Values from experiment

Tm2S3 (Ia-3, Z = 16, diffraction) was studied experimentally, and its cell volume equals 1950 Å³. CoIn2S4 (alloy, Fd-3m, 56 atoms per cell) was studied experimentally, and its cell volume equals 1180 Å³. LiIn (NaTl type, Fd-3m, Z = 8, 300 K) was studied experimentally, and its cell volume equals 313 Å³. LiGe (I41/a, 32 atoms per cell, 293 K, diffraction) was studied experimentally, and its cell volume equals 551 Å³. Nb3Co2Si (eta (unfilled Ti2Ni type), Fd-3m, Z = 16) was studied experimentally, and its cell volume equals 1400 Å³. LaTaO4 (Cmc21, Z = 4, diffraction) was studied experimentally, and its cell volume equals 327 Å³. As measured, LiPPbO4 (Pna21, 56 atoms per cell, diffraction) is found to have a cell volume of 730 Å³. As measured, Ga3Ho (δ, β-Al3Pu type, P63/mmc, Z = 6) is found to have a cell volume of 451 Å³. Sr2VO4 (tetragonal, I4/mmm, Z = 2, polycrystal, powder X-ray diffraction) was studied experimentally, and its cell volume equals 185 Å³. As measured, Cd (hexagonal, P63/mmc, 2 atoms per cell) is found to have a cell volume of 43 Å³. As measured, Nd (P63/mmc, 2 atoms per cell, diffraction) is found to have a cell volume of 68 Å³. C8H8Br2N2OSTe (P-1, Z = 2, 173 K, diffraction) was studied experimentally, and its cell volume equals 607 Å³. As measured, AlPH4O6 (Pbca, Z = 8, diffraction) is found to have a cell volume of 810 Å³. C5H4NO2 (P21, 48 atoms per cell, 120 K, diffraction) was studied experimentally, and its cell volume equals 466 Å³. As measured, CsAlF4 (CsCrF4 type, P-62m, Z = 3) is found to have a cell volume of 290 Å³. K2Te (Fm-3m, 12 atoms per cell, diffraction) was studied experimentally, and its cell volume equals 542 Å³. As measured, Na3AlH6 (β, Fm-3m, 40 atoms per cell, high-temperature phase) is found to have a cell volume of 466 Å³. As measured, DyH2 (Fm-3m, Z = 4, diffraction) is found to have a cell volume of 141 Å³. FeCo (Pm-3m, 2 atoms per cell) was studied experimentally, and its cell volume equals 23 Å³. As measured, LiPb (R-3m, hexagonal axes, 6 atoms per cell, diffraction) is found to have a cell volume of 133 Å³. As measured, SrBi3 (Pm-3m, Z = 1, fast-scan powder XRD) is found to have a cell volume of 129 Å³. As measured, Ag2F (CdI2 type, P-3m1, 3 atoms per cell) is found to have a cell volume of 44 Å³. As measured, HgTl2Ba4Cu2O10 (I4/mmm, Z = 2) is found to have a cell volume of 628 Å³. AgSbO3 (pyrochlore type, Fd-3m, 80 atoms per cell, X-ray powder diffraction) was studied experimentally, and its cell volume equals 1100 Å³.